Compound	Space group	Case	Method	Remark	Theoretical band gap [eV]	expt.
La6Os2PtBr3	No. 12	-	r²SCAN+rVV10	-	0.00	-
HfTiZr2O8	C2	-	DD-r²SCANH	-	5.42	-
Fe2P5O16	No. 13	-	r²SCAN+U	-	0.00	-
boron thiophosphate	No. 82	-	TASK	-	3.35	BPS4 (alloy, Ibam): band gap = 3.3 eV (UV-vis-NIR spectroscopy)
SrCu2Si	No. 166	-	HSE	-	0.00	-
BaPtP2O7	No. 62	-	HSE	-	2.57	-
NaVWO6	No. 8	-	HSE	-	4.49	-
ZrP2O6F2	P-3m1	+1% biaxial strain in the (0001) plane	B3LYP	-	6.19	-
Hf5S6Te4	P3m1	-	rev-vdW-DF2	-	0.00	-
RhMnNi2Se8	No. 12	-	GGA-PBEsol	not the ground state	0.00	-
D019 Ti3In	No. 194	-	HSE	-	0.00	-
pseudocubic Si3P4	No. 215	-	DD-RSH-CAM	-	0.92	-